Calculated properties

We ran PBEsol on TiVCSi (No. 164) and found that its volume is 11.8 Å³/atom.
We ran r²SCAN on CrNi₂Pd₆ (No. 12) and found that its volume is 14.1 Å³/atom.
We ran r²SCAN on PdGeIrO₆ (No. 163) and found that its volume is 10.3 Å³/atom.
We ran HSE06 on Ca₆SnO₈ (No. 225) and found that its volume is 14.5 Å³/atom.
When Be₂Ge₂P₃Bi (No. 5) is calculated with optB86b-vdW, the volume is 19.8 Å³/atom.
When C₆H₈As₂ (No. 14) is calculated with rVV10, the volume is 10.8 Å³/atom.
We ran r²SCAN on LiY₂Cu₂ (No. 127) (at 8 GPa) and found that its volume is 19.0 Å³/atom.
We ran OFR2 on Ga₃BP₄ (No. 115) (+0.75% biaxial strain in the (001) plane) and found that its volume is 17.9 Å³/atom.
We ran SevenNet-l3i5 (machine-learned potential) on PbSnZn₂Se₄ (No. 160) (remark: doubtful: this method may have relaxed the cell to another structure than the given one) and found that its volume is 26.6 Å³/atom.
We ran PBEsol on Nb2Ru (I4/mcm) and found that its volume is 16.8 Å³/atom.
When TiRhCu (No. 107) is calculated with r²SCAN, the volume is 13.8 Å³/atom.
We ran r2SCAN+rVV10 on ZnAlPO (No. 29) and found that its volume is 15.3 Å³/atom.
We ran r2SCAN+rVV10 on La3SbO (Pm-3m) and found that its volume is 25.2 Å³/atom.
When PtIn2GeS5 (P-1) is calculated with r2SCAN+rVV10, the volume is 21.1 Å³/atom.
We ran r²SCAN on Ba₂Zn₄Ga (No. 11) and found that its volume is 25.6 Å³/atom.
We ran AM05 on orthorhombic PtSi (Pnma) and found that its volume is 14.8 Å³/atom. Measurements on PtSi (Pnma) find a volume of 14.95 Å³/atom (diffraction).
We ran r²SCAN on Ca₂RhNiGe₂ (No. 115) and found that its volume is 19.7 Å³/atom.
When BaZn₂SiSn (No. 107) is calculated with HSE06, the volume is 23.3 Å³/atom.
We ran HISS on VNi2Al (P4/mmm) (-1% biaxial strain in the (001) plane) and found that its volume is 11.5 Å³/atom.
We ran r²SCAN on LaMnGe (No. 129) and found that its volume is 22.9 Å³/atom.
When CsRbLi₂Te₂ (No. 99) is calculated with optB88-vdW, the volume is 33.9 Å³/atom.
We ran PET-OMat-S (machine-learned potential) on A-type Y₂O₃ and found that its volume is 13.7 Å³/atom. In the lab, Y2O3 (Ia-3) shows a volume of 14.87 Å³/atom (diffraction).
When Mg3HgS4 (P-43m) is calculated with PET-MAD-S 1.6 (machine-learned potential), the volume is 23.5 Å³/atom.
We ran r²SCAN on Ti2NiPdCu2In2 (P-4m2) and found that its volume is 15.0 Å³/atom.
We ran BEEF-vdW on Y₂RuP (No. 38) and found that its volume is 21.0 Å³/atom.
When TiCo₄Ge₃ (No. 139) (-1.2% biaxial strain in the (001) plane) is calculated with PBEsol, the volume is 11.9 Å³/atom.
We ran SevenNet-l3i5 (machine-learned potential) on CsKSF6 (P312) and found that its volume is 22.5 Å³/atom.
We ran r²SCAN on Y7Zr (Fm-3m) and found that its volume is 32.2 Å³/atom.
When matlockite-type SrClF is calculated with revPBE, the volume is 21.4 Å³/atom. When it is measured, the volume is 19.74 Å³/atom (diffraction).
We ran r2SCAN+rVV10 on TlSn₂PTe₂ (No. 164) and found that its volume is 28.5 Å³/atom.
When CaY₂F₈ (No. 8) is calculated with r²SCAN, the volume is 12.8 Å³/atom.
When BaCaAuGa (No. 160) is calculated with PET-OMAD-S (machine-learned potential), the volume is 32.9 Å³/atom.